Calculated properties

Formula  Space group  Case  Theory  Result  observed
triclinic C<sub>36</sub>H<sub>30</sub>O<sub>6</sub>  P-1, #2  -  r2SCAN+rVV10  distance to the convex hull 240 meV/atom; cohesive energy 5.17 eV per atom; mass per unit volume 1.33 g/cm^3  -
NaCa2IO6  P21/c  Dy on Ca's site, in equilibrium with the phases into which the crystal would decompose  r2SCAN with HSE06 band edges  energy of formation for net charge +1 with the electron chemical potential at the VBM -1.77 eV  -
crednerite MnCuO<sub>2</sub>  -  -  BEEF-vdW  spin moment at the Mn site 3.22 μB  ordered moment = 3.03 μB (for Mn, roughly, at 4 K, by neutron diffraction, on a powder)
monoclinic InIr<sub>6</sub>B<sub>5</sub>  C2/m, #12  -  r²SCAN  enthalpy of formation -0.19 eV per atom  -